VWCN (P3m1, trigonal), uniaxial [11-20] strain of -0.8% | PBEsol+DMFT | linear specific heat coefficient γ 1.772 mJ/(mol K²)
AlB2-type niobium diboride (NbB2), sheared by +4.5% between the [1-100] and [11-20] axes | PBEsol+DMFT | linear specific heat coefficient γ 2.607 mJ/(mol K²); vs experiment: NbB2 (P6/mmm): Sommerfeld coefficient = 2.22 mJ/(mol K²) (roughly, below 10 K, by relaxation calorimetry, on a polycrystal)